How well do first-principles methods describe AlB2-type CrB2?

C66: calculated: DFT (PBE) 236 GPa; DFT (PBEsol) 240 GPa; RPBE 227 GPa; PBE0 275 GPa; optB86b-vdW 236 GPa; DFT-LDA 186 GPa; MS2 281 GPa; vdW-DF3-opt2 238 GPa; HSE06 hybrid DFT 271 GPa; HSEsol 279 GPa; r2SCAN meta-GGA 263 GPa; BLYP 219 GPa; LAK 268 GPa; r2SCAN+D3 271 GPa | lab: 233.2 GPa (single crystal, 300 K, rectangular parallelepiped resonance)
Debye temperature: calculated: vdW-DF2 916 K; MS2 1055 K; PBE0 1060 K; DFT (PBEsol) 864.6 K; DFT-LDA 945 K; rVV10 986 K; revTPSS 1040 K; HSEsol 1075 K; HSE06 hybrid DFT 1054 K; rev-vdW-DF2 994 K; r2SCAN meta-GGA 1015 K; DFT (PBE) 992 K; optB88-vdW 970 K; HSE06+D3 1092 K | lab: 545 K (calorimetric, low-temperature specific heat); 726 K
Lattice thermal conductivity at 300 K: calculated: r2SCAN meta-GGA 82 W/(m K) | lab: 20.5 W/(m K) (thermal conductivity, AlB2 type); 22.3 W/(m K) (thermal conductivity, 293 K, zero porosity)
Heat capacity at 300 K: calculated: r2SCAN, quasi-harmonic to first order, at constant pressure, with the electrons' part, if any 48 J/(K mol CrB2); r2SCAN meta-GGA 48 J/(K mol CrB2) | lab: 12.809 cal/(mol K) (heat capacity, 298 K); 53.6 J/(mol K) (heat capacity, 298.15 K); 50.7 J/(mol K) (heat capacity, hexagonal)
C33: calculated: PBE+D3 469 GPa; r2SCAN+D4 416 GPa; SCAN 414 GPa; rVV10 431 GPa; DFT-LDA 400 GPa; BEEF-vdW 412 GPa; DFT (PBE) 442 GPa; vdW-DF2 373 GPa; HSEsol 418 GPa; PBE0 400 GPa; HSE06 hybrid DFT 394 GPa; vdW-DF3-opt2 447 GPa; LAK 408 GPa; optB86b-vdW 442 GPa | lab: 343.3 GPa (single crystal, 300 K, rectangular parallelepiped resonance)
C13: calculated: vdW-DF3-opt2 114 GPa; PET-OMat-S (machine-learned potential) 184.3 GPa; CHGNet 0.3.0 (machine-learned potential) 114.9 GPa; BEEF-vdW 102 GPa; DFT (PBE) 104 GPa; rev-vdW-DF2 111 GPa; B3LYP 65.4 GPa; DFT-LDA 203 GPa; HSE06 hybrid DFT 65.44 GPa; HSEsol 95.1 GPa; r2SCAN meta-GGA 68.6 GPa; rVV10 113 GPa; DFT (PBEsol) 216 GPa; PBE0 78.9 GPa | lab: 119.7 GPa (single crystal, 300 K, rectangular parallelepiped resonance)